First-principles data

[r2SCAN] Na2Rh3O6 (C2/m): ΔHf = -1.2 eV per atom
[vdW-DF-cx] PtS₂Se₂Ti (P3̄m1, #164): atomic volume = 20 Å^3/atom
[PET-OMat-S+D3(BJ) (machine-learned potential)] AgBS2 (C2/c), -3% biaxial strain in the (001) plane: strain energy per atom = 10.25 meV atom⁻¹, average in-plane normal stress (+ tensile, − compressive) = -3.050 GPa
[r2SCAN+rVV10 with HSE06 band edges] As₃Ga₅Se₃ (Pmm2, #25), Asᵢ defect, in the growth that favours it most (remark: further charges may be stable): defect formation energy at mid-gap = 2.30 eV
[LDA] Sb₆Y₅Zr (C2/m, #12), neutral V_Y defect (site 1 of 3), 36-atom cell: electronic DOS in a window of about ±0.4 eV centered on the Fermi energy = 0.259 states/eV per atom
[r2SCAN with HSE06 band edges] AgCdCuSe₄Si (I4̄, #82), V_Cu defect, in the growth that favours it most: defect formation energy at mid-gap = 0.19 eV
[Boltzmann equation in r2SCAN] HfO₄Si (I4₁/amd, #141), temperature: 300: BTE-calculated mean phonon thermal conductivity κph at 300 K using the r²SCAN functional = 20.32 W/(m·K), r2SCAN BTE phonon thermal conductivity κph in the direction of poorest heat conduction at 300 K = 19.35 W/(m·K), max-to-min anisotropy ratio of the phonon thermal conductivity at 300 K from r²SCAN BTE calculations = 1.15, ⟨Γ/ω⟩ (phonon BTE, r2SCAN, 300 K) = 1.00 %, fractional contribution of intermode tunnelling to κph at T = 300 K from the phonon Boltzmann equation in r2SCAN = 1.59 %; vs experiment: thermal conductivity = 11 W/(m K) (polycrystal, 295 K)
[AM05] TiAl3-type Pd3In (I4/mmm), at 7.5 GPa: electronic DOS in a window of about ±0.2 eV centered on the Fermi energy = 0.421 states/eV per atom, average Fermi velocity = 6.215 10⁵ m/s
[PBEsol] Ga₄P₄SZn (R3m, #160), +1.5% biaxial strain in the (11-20) plane: lowest optical phonon frequency at Γ (imaginary shown as negative) = 54.76 cm⁻¹, orientationally averaged electronic relative permittivity εr,∞ = 9.847, mean long-wavelength refractive index = 3.138
[r2SCAN] Mn₅Si₀.₇₅Ge₂.₂₅ (P6₃/mcm, #193), randomly substituted solid solution: ΔHf = -0.2 eV per atom
[DD-PBE0] Ti2Ru3P2 (R3m): calculated VBM–CBM gap = 0.6 eV
[r2SCAN] AlSnY₂ (P2₁/m, #11): electronic density of states at the Fermi level N(EF) = 0.65 per eV per atom
[r2SCAN] B₂Nb₂Ru (P4/mbm, #127): G = 169 GPa, elastic modulus = 423 GPa, Poisson's ratio = 0.25, D_calc = 8.64 g/cc, K = 283 GPa, universal anisotropic index = 0.39
[vdW-DF] GeO₅SnSr (C2/c, #15), In_Ge defect, 1 in 4: total magnetization of the cell = 1 Bohr magnetons, largest local magnetic moment (spin contribution) = 0.273 Bohr magnetons
[r2SCAN+U] Pb2CeMnO6 (C2/m): Curie-Weiss temperature θCW = -56 K
[PBEsol] AlGa₂Ni₂ (P3̄m1, #164), -0.5% biaxial strain in the (0001) plane: electronic DOS in a window of about ±0.2 eV centered on the Fermi energy = 0.264 states/eV per atom, strain energy per atom = 0.655 meV atom⁻¹, average in-plane normal stress (+ tensile, − compressive) = -1.621 GPa
[r2SCAN] GeRuSiY₂ (C2/m, #12): elastic modulus c44 = 66.8 GPa, elastic modulus c55 = 53.8 GPa, elastic modulus c66 = 82.1 GPa, elastic modulus c15 = -11.4 GPa, elastic modulus c25 = -2.7 GPa, elastic modulus c35 = 10.0 GPa
[CAM-B3LYP] HfZrS4 (P2/m), -3% uniaxial strain along [010], other dimensions held: calculated smallest valence-to-conduction band gap at the same k-point = 4.149 eV
[r2SCAN] HfTi2N3 (Pnma): G = 179 GPa, elastic modulus = 442 GPa
[WC] AuH₅Rb₂ (I4mm, #107), +3.6% biaxial strain in the (001) plane: atomic volume = 20 Å^3/atom
[r2SCAN+rVV10] CdKPuTe₃ (Cmcm, #63): potassium electric field gradient (Vzz) = 0.33 ×10²¹ V/m², EFG asymmetry parameter η at the K site = 0.88, absolute value of eQV_zz/h at the potassium nucleus = 0.480 MHz, highest pure quadrupole resonance frequency of potassium = 0.269 MHz, cadmium electric field gradient (Vzz) = -5.15 ×10²¹ V/m², EFG asymmetry parameter η at the Cd site = 0.50
[r2SCAN+U] MnAlO3 (P-1), at 600 K: κL,a = 8.7 W/(m·K), lattice thermal conductivity along the b axis = 8.2 W/(m·K), lattice thermal conductivity along the c axis = 9.3 W/(m·K)
[r2SCAN] marcasite-type OsTe₂: ΔHf = -0.1 eV per atom
[r2SCAN+rVV10] Ba₃Sb₄Zn₂ (C2/m, #12): average Bader volume of Ba = 28.8 Å³, average Bader volume of Zn = 18.9 Å³, average Bader volume of Sb = 40.5 Å³
[WC] AgCu₃In₅ (I4̄m2, #119): electronic DOS in a window of about ±0.2 eV centered on the Fermi energy = 0.315 states/eV per atom
[r2SCAN] melt-quenched amorphous B₂₅Fe₆₄Ge₁₁ (remark: a learned potential made the glass): harmonic cV at 100 K = 0.227 J/g·K, harmonic cV at 150 K = 0.324 J/g·K, harmonic cV at 200 K = 0.385 J/g·K, harmonic cV at 250 K = 0.425 J/g·K, harmonic cV at 300 K = 0.452 J/g·K, harmonic cV at 400 K = 0.483 J/g·K
[r2SCAN] BaF₄Zn (Cmc2₁, #36) (remark: signs depend on the cell's orientation): Pockels tensor component r42 = 1.31 pm/V, Pockels tensor component r33 = -1.20 pm/V, Pockels tensor component r13 = -0.66 pm/V, Pockels tensor component r23 = 0.52 pm/V, Pockels tensor component r51 = 0.12 pm/V
[r2SCAN] Y₇Zn₃ (Amm2, #38): d(log moment)/d(log volume) = 1.49, K = 47.4 GPa
[r2SCAN] C₂NbZr (R3̄m, #166): atomic volume = 12 Å^3/atom
[HSE03] AlCo₂Rh₂Ti₂Zn (Imma, #74): electronic DOS in a window of about ±0.4 eV centered on the Fermi energy = 0.456 states/eV per atom
[PBEsol] Ba₄SeTe₃ (Cmmm, #65), +1.6% biaxial strain in the (001) plane: lowest optical phonon frequency at Γ (imaginary shown as negative) = 42.57 cm⁻¹, orientationally averaged electronic relative permittivity εr,∞ = 6.027, mean long-wavelength refractive index = 2.455
[r2SCAN+U] CdCu₃Fe₄O₁₂ (Im3̄, #204): elastic modulus c11 = 321 GPa, elastic modulus c12 = 145 GPa, elastic modulus c44 = 85.8 GPa